DFT results

We ran r²SCAN on ScGaO3 (space group R32, No. 155) (remark: without LO-TO splitting) and found that its ω_max(Γ) is 665 cm-1. We ran MACE-MPA-0 (machine-learned potential) on ZnMnF6 (space group P312) (remark: without LO-TO splitting) and found that its ω_max(Γ) is 548 cm-1. When Hf4AlC2Se (space group P-6m2) is calculated with PET-OMAD-S (machine-learned potential) (remark: without LO-TO splitting), the ω_max(Γ) is 592 cm-1. When Cu6SbVTe8 (space group P-4m2) is calculated with MACE-MPA-0 (machine-learned potential) (remark: without LO-TO splitting), the ω_max(Γ) is 252 cm-1. We ran rVV10 on ordered GeS0.5Te1.5 (space group Cm, No. 8) (remark: without LO-TO splitting) and found that its ω_max(Γ) is 340 cm-1. We ran PET-OMAD-S (machine-learned potential) on In3Ga2P4Sb (space group R3m, No. 160) (+1.6% biaxial strain in (0001), no Poisson relaxation) (remark: without LO-TO splitting) and found that its ω_max(Γ) is 340 cm-1. When Tl2Na2TiTe4 (space group C222, No. 21) is calculated with r²SCAN (remark: without LO-TO splitting), the ω_max(Γ) is 288 cm-1. When BaCaRh2Ge2 (space group P4mm) is calculated with GGA-PBEsol (remark: without LO-TO splitting), the ω_max(Γ) is 252 cm-1. When Y2In2GaN5 (space group R-3m) is calculated with GGA-PBEsol (remark: without LO-TO splitting), the ω_max(Γ) is 577 cm-1. We ran r²SCAN on Zr2Cu3 (space group P4/nmm) (remark: without LO-TO splitting) and found that its ω_max(Γ) is 237 cm-1. We ran r²SCAN+rVV10 on Ba2Ca2BiAsO (space group I4mm, No. 107) (remark: without LO-TO splitting) and found that its ω_max(Γ) is 303 cm-1. Measurements on WSe2 (P63/mmc) find a highest zone-centre phonon of 310 cm⁻¹ (resonant Raman scattering). When WSe2 (space group P-6m2, No. 187) is calculated with r²SCAN+rVV10 (remark: without LO-TO splitting), the ω_max(Γ) is 310 cm-1. When MoNb2Ru3 (space group P4/mmm, No. 123) is calculated with GGA-PBEsol (remark: without LO-TO splitting), the ω_max(Γ) is 208 cm-1. We ran r²SCAN on ScNiAs (space group F-43m, No. 216) (remark: without LO-TO splitting) and found that its ω_max(Γ) is 267 cm-1. We ran r²SCAN on Ni3AgAu2In6 (space group R-3) (+4.5% biaxial strain in the (0001) plane, other dimensions held) (remark: without LO-TO splitting) and found that its ω_max(Γ) is 203 cm-1. We ran GGA-PBEsol on HfTiSi2O8 (space group C222, No. 21) (remark: without LO-TO splitting) and found that its ω_max(Γ) is 889 cm-1.